Calculated properties

a learned potential, harmonic, on a structure that the potential relaxed and DFT didn't predicts that ClO4Rb [I4_1/amd, no. 141] has a wavenumber of the lowest-lying q = 0 optical phonon computed with an ML potential (negative for an unstable mode) of -40 1/cm, a ML-potential frequency of the top Gamma-point phonon excluding the LO shift of 1167 1/cm, a MLIP-predicted frequency of the softest cell-doubling mode (negative for an unstable mode) of -42 1/cm, an imaginary soft-mode frequency from an ML potential (most negative value, 0 if none) of -42 1/cm and a maximum phonon frequency (machine-learning potential) of 1207 1/cm.
r2SCAN+rVV10 gives ReS2Br8 [C2/m] a crystal density of 4.54 g/cm³ and an atomization energy per atom of 2.49 eV per atom.
SevenNet-0 (machine-learned potential) predicts that CN2Ta2V [P3m1, no. 156] has a C44 of 50.46 GPa, a Poisson's ratio (Voigt–Reuss–Hill average) of 0.348, a longitudinal sound speed in the polycrystalline material of 5.801 km s⁻¹, a speed of sound (shear waves, polycrystal) of 2.798 km s⁻¹ and a Debye temperature (elastic) of 425.6 K.
r2SCAN+U+rVV10 fit to orders, mean field predicts that Cl5Cs2Mn [P4/mmm, no. 123] has a mean-field T_N from exchange constants fitted to magnetic orderings of 181 K.
r2SCAN+rVV10 predicts that CuHgRbS2 [I-4m2, no. 119] has a total magnetic moment per atom of 0.00 μ_B/atom.
r2SCAN+rVV10 gives GaH3K [P-1, no. 2] a cell volume per atom of 17.8 Å³ per atom.
r2SCAN+rVV10 predicts that AsClSi [Pmn2_1, no. 31] has a min. optical phonon freq. (Γ point) of 83 1/cm and a maximum phonon frequency ω_max at Γ (with NAC) of 540 1/cm.
r2SCAN predicts that ThCr2Si2-type As2Ni2Pr has a crystal density of 8.06 g/cm³, a ΔE vs. competing phases of 22 meV atom⁻¹ and a density of states at the Fermi level of 0.39 per eV per atom.
r2SCAN gives Ni8Zn [I4/mmm, no. 139] a formation energy of -0.04 eV per atom.
Measurements on unstrained GaNb3 (A15, Pm-3n) find a band gap of 0 eV (a metal, no gap). r2SCAN predicts that GaNb3 [Pm-3n, no. 223] (constrained to the Mo3Ga lattice) has a computed VBM–CBM gap of 0.00 eV.
PBEsol predicts that HRb [Fm-3m, no. 225] (constrained to the KH lattice) has an average nearest-neighbor distance of 2.802 Å and a Rb-site bond length averaged over the 6 nearest neighbours of 2.802 Å.
PET-OMat-S (machine-learned potential) gives B2 BePd [Pm-3m, no. 221] a Hill shear modulus of 61.07 GPa, a VRH Young's modulus of 163.7 GPa, a C11 of 225.2 GPa, a C12 of 143.7 GPa, a C44 of 80.15 GPa and a Poisson's ratio (Voigt–Reuss–Hill average) of 0.340.
PBEsol, harmonic predicts that CaGa2Ge2 [P-3m1, no. 164] (at: A) has a lowest Γ-point optical phonon frequency (PBEsol, negative if imaginary) of 44 1/cm, a PBEsol maximum zone-center phonon frequency without the nonanalytic term of 225 1/cm, a lowest phonon frequency at cell-doubling q-points (PBEsol, negative if imaginary) of -12 1/cm, a most negative imaginary-mode wavenumber calculated with the PBEsol functional (0 if none) of -12 1/cm, a maximum lattice vibrational frequency at the PBEsol level of 231 1/cm and a frequency of the lowest phonon branch at A calculated with PBEsol (negative values denote imaginary frequencies) of -12 1/cm.
r2SCAN+rVV10 gives BeBrN3 [C2/c, no. 15] a static dielectric constant κ of 4.7.
r2SCAN gives AlF6Lu [Fm-3m, no. 225] a total magnetic moment per atom of 0.00 μ_B/atom.
r2SCAN gives Mn2CoSb [Cmcm] a crystal density of 7.93 g/cm³ and an atomization energy per atom of 3.47 eV per atom.
HSE06 gives Ba3MoO6 [R-3, no. 148] a computed VBM–CBM gap of 3.77 eV.
PBE gives BeCdSSe [P3m1, no. 156] an average electron effective mass of 0.16 mₑ.
As measured, Ba2ScSbO6 (Fm-3m) has a band gap of 4.2 eV (powder, diffuse reflectance). DD-r2SCANH with spin-orbit coupling gives Ba2ScSbO6 [Fm-3m] a computed VBM–CBM gap of 6.44 eV.
r2SCAN+rVV10 gives Mn2CrHf2N5 [P1] a crystal density of 9.08 g/cm³, a ΔE vs. competing phases of 27 meV atom⁻¹ and an atomization energy per atom of 6.08 eV per atom.
Experimentally, unstrained InP (cubic, F-43m) has an electron mass of 0.08 m_e. PW91 predicts that zinc-blende InP [F-43m] (+1% biaxial strain in the (111) plane) (remark: doubtful: the gap is so narrow that the bands may be inverted) has an average electron effective mass of 0.03 mₑ.
r2SCAN gives CaMgN2Zn [P3m1, no. 156] an optical dielectric constant calculated with r2SCAN of 6.07.
r2SCAN predicts that Ac2In4IrTl4 [P4/mmm, no. 123] has a computed VBM–CBM gap of 0.00 eV.
r2SCAN predicts that BeRuTi2 [Fm-3m, no. 225] has a crystal density of 6.17 g/cm³, an atomization energy per atom of 5.26 eV per atom and a density of states at the Fermi level of 0.56 per eV per atom.
r2SCAN+rVV10, from the optical spectrum predicts that B4Ta3Ti [Pmm2, no. 25] has an ω_p,intra of 4.12 eV.
PBEsol gives In2TeSe [P4/mmm] a speed of sound (shear waves, polycrystal) of 1.884 km s⁻¹ and a Debye temperature (elastic) of 208.9 K.
r2SCAN gives ordered W0.5Mo0.5 [P2_1/m, no. 11] a computed VBM–CBM gap of 0.00 eV.
r2SCAN predicts that CsF4Sb [P2_1, no. 4] has a computed VBM–CBM gap of 4.56 eV.
PBE gives B8O9S3 [P1, no. 1] a cell volume per atom of 33.2 Å³ per atom.
r2SCAN predicts that CaFNSr [F-43m, no. 216] has a crystal density of 3.93 g/cm³, a ΔE vs. competing phases of 16 meV atom⁻¹ and an atomization energy per atom of 4.54 eV per atom.
r2SCAN+U predicts that La2CoPtO6 [P21/c] has a crystal density of 8.25 g/cm³ and a ΔE vs. competing phases of -37 meV atom⁻¹.
r2SCAN gives GaLiZn [P6_3/mmc, no. 194] a flat-surface solar absorptance of 27 %, a negative of the ratio of the real to the imaginary part of the permittivity at 300 nm of 1.86, a reflectivity at 300 nm of 78 %, a daylight transmittance at a film thickness of 10 nm of 19 % and a polarization contrast in reflectance at 300 nm of 9 points.